First-principles data

monoclinic Br₆CuKTe [C2] / r2SCAN+rVV10 shifted to the HSE06 gap / RI (long-wavelength limit) 2.27 / ε∞ 5.16 / optical constant n at 589 nm 2.69 / Δn (long-wavelength limit) 0.187 / birefringence Δn at 589 nm 0.566 / photon energy hν at the 1 per micron onset of direct absorption 2.27 eV
BaHCl2 [P2/m] / DD-r2SCANH / calculated electronic band gap 8.57 eV
monoclinic Sc₅Se₆ [C2/m] / r2SCAN with the coupling to phonons / electronic heat capacity coefficient γel (r2SCAN functional) 17.32 mJ/(mol K²)
hexagonal BaBr2 [P-62m], +1.5% uniaxial strain along [1-100] / DFT (PBEsol) / average volume per atom 32.6 Å³/atom; vs observed: unstrained BaBr2 (Pnma): volume = 33.90 Å³/atom (diffraction)
cubic EuO₃Ti [Pm3̄m] / r2SCAN meta-GGA / mass density 6.94 g cm⁻³ / decomposition energy ΔEd (compound minus competing phases) 15 meV atom⁻¹ / cohesive energy per atom 6.53 eV/atom; vs observed: density = 6.952 g/cm³ (perovskite type, X-ray cell volume)
rocksalt PbSe / r2SCAN meta-GGA / modulus of elasticity in shear 30 GPa / Young's modulus E 74 GPa; vs observed: shear modulus = 26.2 GPa (isotropic average of measured elastic constants), Young's modulus = 64.3 GPa (polycrystal, PECS sintered, resonant ultrasound spectroscopy)
monoclinic AsGe₂Te₃Y₆ [C2/m] / r2SCAN+rVV10 / centre of gravity of the occupied As 4s states with respect to the Fermi energy -11.20 eV / As 4p orbital occupancy per atom 4.0 / centre of gravity of the occupied As 4p states with respect to the Fermi energy -3.10 eV / Te 5s orbital occupancy per atom 1.6 / centre of gravity of the occupied Te 5s states with respect to the Fermi energy -12.25 eV / Te 5p orbital occupancy per atom 4.6
Hf3O3N2 [Cm], interstitial Hf / r2SCAN with HSE06 band edges / transition level ε(+4/+3) measured from the VBM 2.59 eV / transition level ε(+4/+3) measured down from the CBM 1.84 eV / transition level ε(+3/+2) measured from the VBM 2.94 eV / transition level ε(+3/+2) measured down from the CBM 1.49 eV
rhombohedral C₁₂H₁₂CrO₆ [R3c] / r2SCAN+rVV10 / ΔE_hull 336 meV atom⁻¹ / cohesive energy per atom 4.93 eV/atom / mass density 1.71 g cm⁻³
Sc3PdPt2 [P-3m1] / r2SCAN meta-GGA / modulus of elasticity in shear 43.0 GPa / Young's modulus E 117 GPa / Poisson's ratio 0.36 / mass density 9.85 g cm⁻³ / hydrostatic bulk modulus 140 GPa / A^U 0.20
orthorhombic AlO₅Ti₂ [Cmcm] / HSE06 hybrid DFT / net magnetic moment μ 0.00 μB per atom
CeAgGe [P63mc] / r2SCAN meta-GGA / modulus of elasticity in shear 43.4 GPa / Young's modulus E 109 GPa / Poisson's ratio 0.25 / mass density 7.67 g cm⁻³ / hydrostatic bulk modulus 69.5 GPa / A^U 0.39
cubic AlCuMn₄Se₈ [F4̄3m] / r2SCAN meta-GGA / Cu–Se nearest-neighbor distance 2.39 angstrom / Al–Se nearest-neighbor distance 2.41 angstrom / Mn–Se nearest-neighbor distance 2.56 angstrom
anti-CdCl2-type CY₂ / r2SCAN+rVV10 / elastic compliance sum S11 + S12 at 0 K 5.16 1/TPa / elastic compliance constant s13 at T = 0 K -0.94 1/TPa / elastic compliance constant s33 at T = 0 K 9.10 1/TPa
monoclinic Br₄STaTl [C2] / r2SCAN+rVV10 / ΔE_hull 24 meV atom⁻¹ / cohesive energy per atom 3.83 eV/atom / mass density 5.95 g cm⁻³ / formation energy with SOC -0.989 eV/atom
monoclinic As₂MgO₈Zn₂ [P2₁/c], oxygen-site nitrogen (NO), Wyck. 4e, frac. coords [0.21, 0.57, 0.14] / r2SCAN with HSE06 band edges (remark: further charges may be stable) / zero-phonon line for hole capture in charge state -1 2.80 eV / relaxation energy for hole capture in charge state -1 1.04 eV / mean phonon energy ħω for hole capture at q = -1 60 meV / Huang–Rhys factor S (lower bound, hole capture, q = -1) 17.3 / classical barrier ΔEb for non-radiative hole capture in the -1 charge state 0.75 eV / PL band maximum ħω_max for radiative capture of a VBM hole in charge state -1 1.76 eV
monoclinic AsCu₃S₃Se [Cm] / HSE06 + SOC / electrical conductivity per relaxation time σ/τ of the undoped material in its most conductive direction at room temperature 0.00080 ×10¹⁸ per Ω m s / electrical conductivity per relaxation time σ/τ of the undoped material in its most conductive direction at 600 K 0.11 ×10¹⁸ per Ω m s / electrical conductivity per relaxation time σ/τ of the undoped material in its most conductive direction at 900 K 0.81 ×10¹⁸ per Ω m s / intrinsic conductivity per relaxation time σ/τ at room temperature along the second most conductive axis 0.00067 ×10¹⁸ per Ω m s / intrinsic conductivity per relaxation time σ/τ at 600 K along the second most conductive axis 0.11 ×10¹⁸ per Ω m s / intrinsic conductivity per relaxation time σ/τ at 900 K along the second most conductive axis 0.78 ×10¹⁸ per Ω m s
rhombohedral Cu₇Mg₆ [R3̄m] / r2SCAN meta-GGA / shortest Cu–Cu bond length 2.50 angstrom / Mg–Cu nearest-neighbor distance 2.73 angstrom
rhombohedral CoGeO₆Rh₂ [R3] / r2SCAN+U / effective density of states in the valence band at room temperature 8.2e+20 cm⁻³ / separation of the two highest valence bands in the VBM spin channel 0.00 eV / depth of the opposite-spin valence-band top below the VBM 0.10 eV
trigonal BiGaSeZn [P3m1] / r2SCAN+D4 / ΔHf -0.32 eV/atom
orthorhombic GeS2 [Fdd2], at 300 K / r2SCAN+rVV10 / frequency below which phonons contribute 50% of κL 31 cm-1 / frequency below which phonons contribute 90% of κL 189 cm-1
YPdSi [Pmmn] / r2SCAN meta-GGA / bulk modulus 118 GPa
orthorhombic Ba₂PtSn₃ [Fmmm] / r2SCAN meta-GGA / Fermi-level DOS projected onto Ba 5d orbitals (per eV per Ba atom) 0.45 / Fermi-level DOS projected onto Pt 5d orbitals (per eV per Pt atom) 0.35 / Fermi-level DOS projected onto Sn 5s orbitals (per eV per Sn atom) 0.016 / Fermi-level DOS projected onto Sn 5p orbitals (per eV per Sn atom) 0.49
monoclinic Ag₃Cl₇Mn [Cm] / r2SCAN+U+rVV10 / Ag 4d orbital occupancy per atom 9.7 / centre of gravity of the occupied Ag 4d states with respect to the Fermi energy -2.43 eV / Mn 3d orbital occupancy per atom 5.1 / centre of gravity of the occupied Mn 3d states with respect to the Fermi energy -4.01 eV / Cl 3p orbital occupancy per atom 5.5 / centre of gravity of the occupied Cl 3p states with respect to the Fermi energy -2.62 eV